Task: estimate the r2SCAN result for trigonal CaSnWO₆ (P-31c, No. 163) (600 K).
Answer: median free path of the heat carriers 11 nm, median phonon group velocity (heat-carrying modes) 2.6 km/s and median relaxation time τ of the heat carriers 5.0 ps

Q: What does r²SCAN+rVV10 give for triclinic TiF₄ (titanium tetrafluoride) (P-1, No. 2)?
A: The electron effective mass along a direction 6° from [100] is 12 m₀ and the effective electron mass at 16° to the c direction is 50 m₀.

Q: What does optB86b-vdW give for CuSiO₃·H₂O dioptase?
A: The average volume per atom is 10 Å³/atom.
As measured, it has a volume of 9.92 Å³/atom (diffraction).

Q: What does LDA give for hexagonal RbZnSb (P6₃/mmc, No. 194)?
A: The formation energy from the elements is -0.4 eV/atom.

Task: estimate the r2SCAN result for the 99Ru Mössbauer spectrum of CoRuSb6 (C2/m).
Answer: Ru isomer shift relative to Ru metal -0.46 mm/s, Ru quadrupole coupling constant 0.26 mm/s, electric field gradient V_zz at Ru 3.32 ×10²¹ V/m² and electric field gradient asymmetry η at the ruthenium nucleus 0.17

Task: estimate the r2SCAN result for tetragonal Ti₃Mo₂Co (P4/mmm, No. 123).
Answer: lowest Γ-point phonon frequency excluding acoustic modes (imaginary reported as negative) 82.78 cm⁻¹

Task: estimate the r2SCAN result for hexagonal Ba₂La₃Si₇ (P-62m, No. 189).
Answer: elastic stiffness constant C11 111 GPa, elastic stiffness constant C12 38.2 GPa, elastic stiffness constant C13 40.6 GPa, elastic stiffness constant C33 75.0 GPa and elastic stiffness constant C44 33.8 GPa

Task: estimate the r²SCAN+rVV10 result for monoclinic PrSmBr₅ (P2₁/m, No. 11).
Answer: formation energy from the elements -2.1 eV/atom

Q: What does r2SCAN give for orthorhombic CuMgVO₄ (Cmcm, No. 63)?
A: The largest phonon frequency in the Brillouin zone is 903 cm⁻¹, the frequency of the uppermost LO branch as q → 0 is 903 cm⁻¹, the phonon band centre is 365 cm⁻¹, the Debye temperature Θ_D based on the mean phonon frequency ⟨ω⟩ is 699 K, the maximum phonon gap is 170 cm⁻¹ and the vibrational energy at 0 K is 67.8 meV atom⁻¹.

Q: What does PBEsol give for tetragonal LaNaOSe (P4/nmm, No. 129) (remark: doubtful)?
A: The orientationally averaged effective hole mass (harmonic average) is 0.622 m₀.

Task: estimate the HSE06 result for NiCu (I41/amd).
Answer: DOS near E_F (about ±0.2 eV) 0.358 states/eV per atom and mean carrier speed at the Fermi energy 3.754 10⁵ m/s

Q: What does r2SCAN give for the (041) surface of MnFe2 (Cmcm)?
A: The E_surf is 2.1 J m-2.

Task: estimate the LDA result for a nanosheet of SnGeBi₄Te₈.
Answer: conduction band minimum below the vacuum level 4.5 eV

Q: What does r2SCAN give for orthorhombic CaYGa₃O₇ (Cmm2, No. 35) (remark: has imaginary modes)?
A: The high-frequency relative permittivity is 3.41, the real part of the refractive index is 1.85, the optical birefringence is 0.033, the normal-incidence reflectance below the band gap is 0.088, the electronic polarizability α_e is 16.9 Å³ per formula unit and the highest infrared-active longitudinal optical mode frequency is 819 cm⁻¹.

Task: estimate the r2SCAN result for tetragonal WRe₃Ir₂Al₄ (P4mm, No. 99).
Answer: theoretical density 14.56 g/cc, cohesive energy E_c 6.47 eV/atom and density of states at the Fermi level 0.288 per eV per atom

Q: What does r²SCAN+rVV10 give for monoclinic Cu₂CdSnTe₂Se₂ (C2, No. 5) (temperature: 300, grain: 20)?
A: The lattice thermal conductivity along the most conductive direction at 300 K (BTE, r2SCAN) is 4.25 W/mK, the r2SCAN-BTE orientationally averaged lattice thermal conductivity at 300 K in the isotopically pure limit is 3.99 W/mK, the four-phonon scattering rate of heat-carrying phonons normalized to their total rate at 300 K (Boltzmann equation, r2SCAN functional) is 17.6 %, the κ-weighted median phonon MFP (r2SCAN, BTE, 300 K) is 112.4 nm, the lattice thermal conductivity κ_a at 300 K from r2SCAN BTE calculations is 3.72 W/mK and the b-axis lattice thermal conductivity at 300 K from the Boltzmann transport equation with r2SCAN is 4.03 W/mK.